Compound; Space group; System; Method; Remark; Result; experiment
NaGe₃P₃; No. 26; holes; HSE06 with spin–orbit coupling; -; "Seebeck coefficient at 900 K (doping 1e+18 per cm³) 703 μV/K; Seebeck coefficient at 900 K (doping 1e+19 per cm³) 505 μV/K; Seebeck coefficient at 900 K (doping 1e+20 per cm³) 307 μV/K; Seebeck coefficient at 900 K (doping 1e+21 per cm³) 116 μV/K"; -
C₁₀H₂₄AlN₃; No. 2; -; r2SCAN+rVV10; -; "gap slope with pressure 207 meV/GPa; theoretical gap slope with log volume -2.35 eV; theoretical least direct gap slope with log volume -2.35 eV; hydrostatic bulk modulus 11.4 GPa"; -
fluorite-type Sn₂Pt (110); No. 225; 6.8 Å film; LDA; -; work function 4.66 eV; -
Ba2Ga(OH)7; C2/c; -; r2SCAN; -; mean electron effective mass 0.45 m_e; -
Ga₃MgCa; No. 63; -; r2SCAN; -; "states at the Fermi level per eV per atom of its element (Ca 3d) 0.38; states at the Fermi level per eV per atom of its element (Ga 4s) 0.020; states at the Fermi level per eV per atom of its element (Ga 4p) 0.45"; -
MnPd6Sn; P4/mmm; -; r2SCAN; -; "plasma frequency 4.46 eV; rms Fermi velocity 4.28 ×10⁵ m/s; resistivity times mean free path 12.7 ×10⁻¹⁶ Ω m²; spin polarisation of current 20 %"; -
NpScNdO₆; No. 163; -; r2SCAN; 4f levels left out; "density 6.61 g/cm³; net moment without 4f moments 1 μB per formula unit"; -
Al4SnSiSe2; I-4; -; r2SCAN; -; "mean electronic relative permittivity 10.00; long-wavelength refractive index (mean over directions) 3.162"; -
GaRhTh; No. 189; dilute Cu solute; r2SCAN; "it replaces Rh; with a chemical potential of -1.51 eV for the replaced atom"; heat of solution from its element -0.10 eV; -
IrCoSr₂; No. 160; -; r2SCAN+rVV10; -; states at the Fermi level 0.60 per eV per atom; -
Mn₄TaSc; No. 160; -; r2SCAN; -; "plasma frequency 2.98 eV; rms Fermi velocity 3.09 ×10⁵ m/s; resistivity times mean free path 18.9 ×10⁻¹⁶ Ω m²; lowest plasma frequency 2.79 eV; highest plasma frequency 3.31 eV; resistivity times mean free path along best axis 15.8 ×10⁻¹⁶ Ω m²"; -
KYGe2Cl8; P-1; -; r2SCAN+rVV10; -; "energy above hull 60 meV/atom; cohesive energy 3.72 eV/atom; density 2.67 g/cm³"; -
C₁₂H₉ClMnN₈; No. 2; -; r2SCAN+rVV10; -; "elastic constant (C45) 2.3 GPa; elastic constant (C46) -1.1 GPa; elastic constant (C56) -1.6 GPa"; -
CsRbAgCl3; P21/m; -; r2SCAN+rVV10; -; "nearest neighbours (Ag–Cl) 2.52 Å; nearest neighbours (Rb–Cl) 3.18 Å; nearest neighbours (Cs–Cl) 3.36 Å"; -
Al₆AuLa₂Ge₄ (101̄1); No. 166; 3.7 Å film; GAM; -; theoretical band gap 0.00 eV; -
C22H12N2O2S; P-1; -; LDA; doubtful; mean electron effective mass 4.64 m_e; -
InCsCl₃; No. 148; -; r2SCANh; -; theoretical band gap 2.23 eV; InCsCl3 (charge-ordered distorted double perovskite, I4/m): optical gap = 3.0 eV (300 K, optical absorbance)
Rh2MnIn; P4/mmm; -; r2SCAN; -; "nearest neighbours (Rh–In) 2.71 Å; nearest neighbours (Rh–Mn) 2.71 Å"; -
Sr10Si10O; Immm; -; r2SCAN; -; phonon energy below which half of the resistivity at 77 K lies 6.9 meV; -
Sr₆AsP₂; No. 58; -; r2SCAN+rVV10; -; "energy above hull 75 meV/atom; cohesive energy 3.45 eV/atom; density 3.10 g/cm³"; -
Mo₂Si₂O₇; No. 162; -; r2SCAN+U; -; "shear modulus 49 GPa; Young's modulus 132 GPa"; -
TiRh₂CoO₆; No. 146; -; HSE06; -; theoretical least direct gap 2.89 eV; -
C₃₄H₄₄; No. 2; at 1.5 GPa; HSE06+D3; -; "theoretical smallest direct gap 2.104 eV; hole mass (harmonic mean over directions) 5.013 m_e"; -
Zn₅Cu₂Ni (101); No. 139; terminated by a half-occupied layer of Zn over Zn and Cu; r2SCAN; -; surface energy 1.47 J/m2; -